First-principles data

compound; space group; system; experiment; method; γ_el [mJ/(mol K²)]
TaVTi4Ga2 intermetallic; I4/mmm; +2% isotropic strain within the (001) plane; -; PBEsol+DMFT; 66.688
Pd3NiAu2; P4/mmm; -; -; PBEsol+DMFT; 26.904
Mo3VSe4Te4; Pm; -; -; PBEsol+DMFT; 13.10
HfTa2MoC3; Cm; -; -; PBEsol+DMFT; 2.065
Ir3Co5; I-4m2; -; -; PBEsol+DMFT; 68.976
TiNbCN; P4/mmm; -; -; PBEsol+DMFT; 4.172
Co2BiO6; P-31m; (11-20) surface, 4.9 Å film; -; PBEsol+DMFT; 76.509
Ni2Al3 intermetallic; I4/mmm; -; -; PBEsol+DMFT; 2.990
CrAl intermetallic; Fd-3m; -; -; PBEsol+DMFT; 0.856
Co2Sn3; P-3m1; -; -; PBEsol+DMFT; 7.595
Nb2Ta intermetallic; C2/m; -; -; PBEsol+DMFT; 10.293
niobium sulfide NbS2; P42/mnm; -; NbS2 (phase not stated): Sommerfeld coefficient 10.71 mJ/(mol K²); PBEsol+DMFT; 4.776
niobium tantalum silicide NbTa3Si2; Fmm2; -; -; PBEsol+DMFT; 6.930
potassium calcium niobium oxide KCaNb2O6; Cmmm; shear strain of +4.5% between the [010] and [001] directions; -; PBEsol+DMFT; 6.31
ZrRhGa intermetallic; P-6m2; -; -; PBEsol+DMFT; 5.166
NbFe2In intermetallic; Fm-3m; (110) surface, 8.6 Å thick; -; PBEsol+DMFT; 40.72
vanadium cobalt sulfide VCo3S4; P-43m; -; -; PBEsol+DMFT; 14.336
Sr2IrO3; -; (100) film, about 7 Å thick (on the ordered crystal's own axes), with Rh for the outermost Ir; -; PBEsol+DMFT; 3.732
IrRhCoCu intermetallic; P3m1; (11-20) surface, 4.0 Å thick; -; PBEsol+DMFT; 64.92
BaYFe4P4; P4/mmm; at 3 GPa; -; PBEsol+DMFT; 19.94
NbAs; Pnma; -; NbAs (I41md): Sommerfeld coefficient 0.09 mJ/(mol K²) (below 7 K, by thermal relaxation calorimetry, on three single crystals together); PBEsol+DMFT; 2.108
NbHfB2; Amm2; -; -; PBEsol+DMFT; 3.420
Hf2FeIr intermetallic; Fm-3m; -; -; PBEsol+DMFT; 23.884
RuIr2Co2 intermetallic; P-3m1; (10-10) surface, 6.9 Å thick; -; PBEsol+DMFT; 82.65
lanthanum nickel oxide LaNiO3; Imma; -; LaNiO3 (R-3c): Sommerfeld coefficient 11.7 mJ/(mol K²) (on a single crystal); PBEsol+DMFT; 9.600
HfZrCo2Au2Zn2; P-4m2; -; -; PBEsol+DMFT; 48.656
NiSe; P63/m; (0001) surface, 5.6 Å film; -; PBEsol+DMFT; 5.916
CoPd intermetallic; Pmma; -3% isotropic strain within the (001) plane; -; PBEsol+DMFT; 72.16
tungsten iron scandium nitride WFe2ScN; P4/mmm; -; -; PBEsol+DMFT; 50.35
Fe2Cu4AlIn7 intermetallic; C2; -; -; PBEsol+DMFT; 110.25
NiIr3Co4 intermetallic; C222; -; -; PBEsol+DMFT; 63.872
Ti3Zn2Ga; P-3m1; -; -; PBEsol+DMFT; 17.292